Crystal  Space group  System  Functional  Remark  Result  lab value
Li<sub>4</sub>P<sub>4</sub>O<sub>8</sub>N<sub>4</sub>H<sub>4</sub>·4H<sub>2</sub>O  P-1  hole transport  HSE06 + SOC  The holes are so heavy that they may hop rather than move in bands, which the calculation assumes  Seebeck coefficient S at T = 300 K and doping concentration 1e+18 cm⁻³ 748 uV/K; Seebeck coefficient S at T = 300 K and doping concentration 1e+19 cm⁻³ 549 uV/K; Seebeck coefficient S at T = 300 K and doping concentration 1e+20 cm⁻³ 350 uV/K; Seebeck coefficient S at T = 300 K and doping concentration 1e+21 cm⁻³ 139 uV/K  -
hafnium tin nitride Hf<sub>3</sub>SnN<sub>2</sub>  P6<sub>3</sub>/mmc  -  HSE06 hybrid DFT  -  near-Fermi-level density of states (DOS, window half-width ≈ 0.4 eV) 0.228 states/eV per atom  -
intermetallic MoCu<sub>3</sub>  P6<sub>3</sub>/mmc  -  HSE06 hybrid DFT  -  near-Fermi-level density of states (DOS, window half-width ≈ 0.2 eV) 0.532 states/eV per atom  -
yttrium vanadium silicide YV<sub>2</sub>Si<sub>2</sub>  I4/mmm  -  r2SCAN meta-GGA  -  450 nm reflectance 50 %; 550 nm reflectance 51 %; 633 nm reflectance 55 %; 650 nm reflectance 55 %  -
HfTiCN  Pmma  -  SCAN  -  volume 11.0 Å³/atom  -
TaNb3Mo4  Pmmm  -  r2SCAN meta-GGA  -  Ta 5d partial density of states at the Fermi level per eV per Ta atom 0.36; Nb 4d partial density of states at the Fermi level per eV per Nb atom 0.37; Mo 4d partial density of states at the Fermi level per eV per Mo atom 0.54  -
tantalum oxide Ta<sub>3</sub>O<sub>2</sub>  Aem2  -  r2SCAN meta-GGA  -  second-order elastic constant C<sub>44</sub> 71.9 GPa; second-order elastic constant C<sub>55</sub> 75.4 GPa; second-order elastic constant C<sub>66</sub> 93.4 GPa  -
Hg<sub>3</sub>O<sub>2</sub>Cl<sub>2</sub>  P2<sub>1</sub>/c  -  HSE06 + SOC  -  thermopower S (undoped, best-conducting direction, 900 K) -677 uV/K; thermopower S at 900 K (undoped, direction of second-highest electrical conductivity) -573 uV/K; 900 K undoped thermopower along the axis of third-highest σ -527 uV/K  -
NbMo4  R-3m  -  WC  -  near-Fermi-level density of states (DOS, window half-width ≈ 0.2 eV) 0.496 states/eV per atom  -
Ta2Ni3Al  P63/mmc  -  r2SCAN meta-GGA  -  electric field gradient V<sub>zz</sub> at Ta -3.83 ×10²¹ V/m²; η<sub>Q</sub>(Ta) 0.00; modulus of the tantalum nuclear quadrupole coupling e²Qq/h 294 MHz; maximum tantalum nuclear quadrupole resonance (NQR) frequency 63.0 MHz; electric field gradient V<sub>zz</sub> at Ni -1.54 ×10²¹ V/m²; η<sub>Q</sub>(Ni) 0.90  -
strontium bismuth oxide Sr<sub>6</sub>Bi<sub>3</sub>O<sub>2</sub>  I4/mmm  -  r2SCAN+rVV10  -  bulk modulus B<sub>0</sub> 42 GPa  -
Ag<sub>2</sub>ZnSiO<sub>4</sub>  C2/m  -  GAM  -  volume 12.2 Å³/atom  Ag2ZnSiO4 (Pc): volume = 12.98 Å³/atom (diffraction)